Calculated properties

We ran r2SCAN on ScTa(PO4)2(SO4) (#9) and found that its ρ_calc is 3.43 g/cm3, its decomposition energy (negative if stable) is 17 meV per atom and its energy of cohesion is 5.86 eV atom⁻¹.
We ran r2SCAN on Co6Ir (R-3) and found that its ρ_calc is 11.22 g/cm3, its energy of cohesion is 5.06 eV atom⁻¹ and its total density of states (TDOS) at EF is 0.65 per eV per atom.
When glassy Si0.52Y0.29K0.13Ca0.06O1.6 is calculated with r²SCAN+rVV10 (remark: a learned potential made the glass), the density d is 3.27 g/cm3.
We ran r²SCAN+rVV10 on Ta7BiP (#12) and found that its ρ_calc is 15.22 g/cm3, its decomposition energy (negative if stable) is 26 meV per atom, its energy of cohesion is 7.44 eV atom⁻¹ and its total density of states (TDOS) at EF is 0.62 per eV per atom.
We ran r2SCAN on amorphous Ni63Ti21P16 (remark: a learned potential made the glass) and found that its density d is 7.28 g/cm3.
We ran r²SCAN+rVV10 on Ni12In6TaTe12 (#11) and found that its ρ_calc is 8.15 g/cm3, its decomposition energy (negative if stable) is 61 meV per atom, its energy of cohesion is 3.89 eV atom⁻¹ and its total density of states (TDOS) at EF is 0.71 per eV per atom.
We ran r²SCAN+rVV10 on CdAlSbS (#9) and found that its ρ_calc is 4.59 g/cm3, its decomposition energy (negative if stable) is 66 meV per atom and its energy of cohesion is 3.26 eV atom⁻¹.
We ran r2SCAN on Tl2TiS4 (Pbca) and found that its ρ_calc is 5.60 g/cm3, its decomposition energy (negative if stable) is 7 meV per atom and its energy of cohesion is 3.82 eV atom⁻¹.
We ran r²SCAN+rVV10 on glassy Sn0.74Ga0.26O1.87 (remark: a learned potential made the glass) and found that its volumetric mass density is 6.419 g/cm3, its E is 143.595 GPa, its mean cation coordination number is 5.700, its mean bond length ⟨d⟩ is 2.037 Å and its formation energy per atom (E_form) is -1.804 eV atom⁻¹.
When TiV3 (#129) is calculated with revTPSS, the ρ_calc is 5.94 g/cm3 and the total density of states (TDOS) at EF is 1.68 per eV per atom.
When MnGeSi2N5 (P21/m) is calculated with r2SCAN, the ρ_calc is 4.25 g/cm3, the decomposition energy (negative if stable) is 54 meV per atom and the energy of cohesion is 5.28 eV atom⁻¹.
We ran r2SCAN on Sr6Mg19Al4 (#216) and found that its ρ_calc is 2.34 g/cm3, its decomposition energy (negative if stable) is 2 meV per atom, its energy of cohesion is 2.11 eV atom⁻¹ and its total density of states (TDOS) at EF is 0.46 per eV per atom.
When CuBS2 (I-42d) is calculated with r2SCAN, the ρ_calc is 4.089 g/cm3, the average distance from each atom to its closest neighbor is 2.027 Å, the unit cell dimension a is 4.987 Å, the c lattice constant is 9.043 Å and the average nearest-neighbor distance at the 4-coordinate B site is 1.949 Å. Experimentally, CuBS2 (I-42d) has a = 5.044, c = 8.947 Å (powder X-ray diffraction).
We ran r²SCAN+rVV10 on glassy Hf0.67Sr0.33O1.67 (remark: a learned potential made the glass) and found that its density d is 7.69 g/cm3.
When Zn2Al2S5 (#5) is calculated with r2SCAN, the ρ_calc is 3.07 g/cm3, the decomposition energy (negative if stable) is 25 meV per atom and the energy of cohesion is 3.90 eV atom⁻¹.
We ran r2SCAN on Fe5Rh4Pd (#123) and found that its ρ_calc is 9.80 g/cm3.